Calculations on the MgCo<sub>6</sub>Si<sub>6</sub> (10-11) surface (P6/mmm, No. 191) (treated as non-magnetic) with r2SCAN yield a WF of 4.47 eV.
In experiments on CaP4O11 (phase not stated), the refractive index is 1.499 (at 589 nm, greatest principal value). With r2SCAN shifted to the HSE06 gap, we obtain for CaP<sub>4</sub>O<sub>11</sub> (Cmce, No. 64) a refractive index extrapolated to infinite wavelength of 1.50, a high-frequency dielectric constant of 2.25, a n at 589 nm of 1.51, a long-wavelength Δn of 0.027, a birefringence (λ = 589 nm) of 0.027 and an Abbe coefficient of 80.
With r2SCAN, we obtain for Ca<sub>3</sub>NbO<sub>6</sub> (P2<sub>1</sub>/c, No. 14) an elastic constant C<sub>11</sub> of 211 GPa, an elastic constant C<sub>12</sub> of 85.7 GPa, an elastic constant C<sub>13</sub> of 78.8 GPa, an elastic constant C<sub>22</sub> of 220 GPa, an elastic constant C<sub>23</sub> of 83.5 GPa and an elastic constant C<sub>33</sub> of 155 GPa.
With r2SCAN+U, we obtain for In2UBr6 (P21/c) a calculated E<sub>g</sub> (direct) of 1.65 eV and a calculated E<sub>g</sub>^SOC of 1.46 eV.
Calculations on Pd7AuIn4 (P-6m2) with PET-OMat-S (machine-learned potential) yield an arithmetic mean of the Voigt and Reuss shear moduli of 24.54 GPa, an aggregate Young's modulus Y (VRH) of 69.02 GPa, a second-order elastic constant C<sub>11</sub> of 186.9 GPa, a second-order elastic constant C<sub>12</sub> of 136.1 GPa, a second-order elastic constant C<sub>13</sub> of 67.65 GPa and a second-order elastic constant C<sub>33</sub> of 196.8 GPa.
With r2SCAN, we obtain for Ag<sub>5</sub>PS<sub>4</sub>Cl<sub>2</sub> (Amm2, No. 38) a shortest P–S bond length of 2.07 Å, a shortest Ag–S bond length of 2.50 Å and a shortest Ag–Cl bond length of 2.61 Å.
Calculations on La<sub>6</sub>N<sub>3</sub>S<sub>4</sub>Cl (Pnma, No. 62) with r2SCAN shifted to the HSE06 gap yield a calculated absorption edge offset above E<sub>g</sub> of 0.35 eV, a direct absorption onset at α = 10 μm⁻¹ of 3.39 eV, a direct-transition absorption coefficient α(589 nm) of 0.00 per μm and an ideal solar cell efficiency η (thickness L = 0.5 μm, direct absorption) of 13.8 %.
Measurements on C6H2Br2N2O (P212121) at ambient pressure find a volume of 13.87 Å³/atom (200 K, diffraction). Calculations on C<sub>6</sub>H<sub>2</sub>Br<sub>2</sub>N<sub>2</sub>O (P2<sub>1</sub>2<sub>1</sub>2<sub>1</sub>, No. 19) (under an applied pressure of 2 GPa) with r2SCAN+D3(BJ)-ATM yield a mean atomic volume of 12.5 Å³ per atom.
Calculations on C20H20Cl2N4PtS4 (P-1) with r2SCAN+rVV10 yield a heat of formation of -0.10 eV atom⁻¹.
Calculations on CaLaGaHfO<sub>6</sub> (Pc, No. 7) with HSE06 yield a calculated E<sub>g</sub> (direct) of 6.53 eV.
With r2SCAN, we obtain for HoBi<sub>2</sub>O<sub>4</sub>Br (P4/mmm, No. 123) a rigidity modulus of 42.8 GPa, a modulus of elasticity of 108 GPa, a Poisson's ratio of 0.26, a crystal density of 8.73 g/cm³, a bulk modulus B of 67.6 GPa and an elastic anisotropy index Aᵁ of 1.5.
In the lab, MnB2 (P6/mmm) shows a formation enthalpy of -94.14 kJ/mol (298 K). With r2SCAN, we obtain for MnB<sub>2</sub> (Pmmn, No. 59) a heat of formation of -0.25 eV atom⁻¹.
With MACE-MPA-0 (machine-learned potential), we obtain for MoCr<sub>4</sub> (I4/m, No. 87) a mean atomic volume of 12.7 Å³ per atom.
With r2SCAN, we obtain for UAu<sub>2</sub>Al<sub>2</sub> (P4/nmm, No. 129) a shortest Au–Al bond length of 2.49 Å and a shortest U–Al bond length of 3.30 Å.
With HSE06, we obtain for Y<sub>2</sub>NS (R3m, No. 160) a calculated energy band gap of 0.00 eV.
Calculations on Re4Si7 (Cm) with r2SCAN yield an n-type DOS effective mass of 0.88 m_e, an effective density of states in the conduction band at 300 K of 2.1e+19 cm^-3, an energy offset of the second conduction band from the first of 0.31 eV, an effective mass of holes of 0.34 m_e, a hole density-of-states effective mass of 0.93 m_e and a valence band effective density of states N<sub>v</sub> at 300 K of 2.2e+19 cm^-3.
Calculations on MnAl3 (I4/mmm) with r2SCAN (remark: metallic, and in good metals electrons carry most of the heat) yield a PBEsol Wiedemann-Franz electronic thermal conductivity κ<sub>el</sub> at 300 K of 23 W/(m K), a B/G of 1.10, a speed of sound (longitudinal) of 6.69 km/s, a speed of sound (transverse waves) of 4.29 km/s, a Debye-averaged speed of sound of 4.71 km/s, a Debye characteristic temperature of 577 K and a minimal lattice thermal conductivity (k<sub>min</sub>) of 1.4 W/(m K).
Calculations on Ba4MnSb4 (P42/nmc) with r2SCAN+rVV10 yield a saturation magnetization of 0.099 T and a spin polarization P at the Fermi energy of 91 %.
Calculations on the 119Sn Mössbauer spectrum of TmRhSn (P-62m) with r2SCAN yield a Sn Mössbauer shift δ (w.r.t. CaSnO<sub>3</sub> or SnO<sub>2</sub>) of 1.67 mm/s, a Sn Mössbauer ΔE<sub>Q</sub> of 0.87 mm/s, an electric field gradient V<sub>zz</sub> at Sn of -9.35 ×10²¹ V/m² and an electric field gradient asymmetry η at the tin nucleus of 0.87.
Calculations on a neutral S-on-Se antisite (site 3 of 4) in a sheet of Sn3GeS4Se4 (36-atom cell) with rev-vdW-DF2 yield an electron affinity (EA) of 5.62 eV.
With vdW-DF3-opt2, we obtain for B2 PdAl (Pm-3m) a mean atomic volume of 14.3 Å³ per atom.
Calculations on P6<sub>3</sub>/mmc ruthenium(0001) deposited on R-3c iron borate (0001) with r2SCAN+rVV10 with HSE06 band edges (remark: this method failed a lab check: a barrier's change between two metals on one substrate) yield an n-type Schottky barrier of 1.00 eV and a p-type Schottky barrier of 2.73 eV.
With PBEsol, we obtain for ZnGeTeO6 (P312) a Debye characteristic temperature from elastic data of 472.4 K.
Calculations on V<sub>2</sub>WGe<sub>6</sub> (C222, No. 21) with r2SCAN yield a Bader volume averaged over V sites of 10.6 Å³, a Bader volume averaged over W sites of 16.2 Å³ and a Bader volume averaged over Ge sites of 15.9 Å³.
With r2SCAN+SOC, we obtain for Co<sub>3</sub>Al (Cmcm, No. 63) an Al orbital magnetic moment (spin quantization axis along c) of -0.002 μ_B and an orbital contribution to the Al magnetic moment with spins oriented along the a axis of -0.001 μ_B.
With r2SCAN, we obtain for elpasolite Cs<sub>2</sub>KCuF<sub>6</sub> an energy above the hull (EAH) of 0.0 meV per atom, an E<sub>coh</sub> per atom of 3.74 eV atom⁻¹ and a crystal density of 4.47 g/cm³.
With DD-RSH-CAM, we obtain for Ti on Zr's site in HfZrO4 (Cmmm) a 300 K emission peak width (FWHM) for capture of a VBM hole by the -1 charge state of 0.80 eV.
With r2SCAN+SOC, we obtain for AgZnGaTe<sub>3</sub> (Cm, No. 8) (remark: The undoped crystal's own electrons and holes change the coefficient by 10 μV/K or more up to 10¹⁸ per cm³ at 600 K and up to 10¹⁹ at 900 K, and the second set's often at heavier doping and lower temperature too. Those values, of which some even have their sign reversed, hang on the gap, and on giving electrons and holes the same relaxation time. r2SCAN usually makes a gap too narrow. HSE06 gives these bands a gap of 0.83 eV) an intrinsic thermopower along the most conductive direction at 300 K of -131 μV/K, an intrinsic thermopower along the most conductive direction at 600 K of -74 μV/K, an intrinsic thermopower along the most conductive direction at 900 K of -72 μV/K, an undoped Seebeck coefficient along the second-best conducting direction at 300 K of -545 μV/K, an undoped Seebeck coefficient along the second-best conducting direction at 600 K of -296 μV/K and an undoped Seebeck coefficient along the second-best conducting direction at 900 K of -204 μV/K.
Calculations on RbTl<sub>2</sub>NbO<sub>4</sub> (Pmn2<sub>1</sub>, No. 31) with r2SCAN+rVV10 yield a heat of formation of -1.92 eV atom⁻¹.
Calculations on La3O4F (R-3m) with r2SCAN yield a net magnetization of 0.00 Bohr magnetons per atom.
Calculations on Au<sub>2</sub>PdGa (Fmmm, No. 69) with r2SCAN yield an ε<sub>2</sub>^inter(0.5 eV) of 55, an ε<sub>2</sub>^inter(0.75 eV) of 38, an ε<sub>2</sub>^inter(1 eV) of 37, an ε<sub>2</sub>^inter(1.25 eV) of 31, an ε<sub>2</sub>^inter(1.5 eV) of 31 and an ε<sub>2</sub>^inter(2 eV) of 16.
Calculations on CuCd<sub>2</sub> (Fddd, No. 70) with isotropic Eliashberg theory in r2SCAN yield an isotropic Eliashberg T<sub>c</sub> (r2SCAN, SOC-corrected where applicable) of 0.0 K.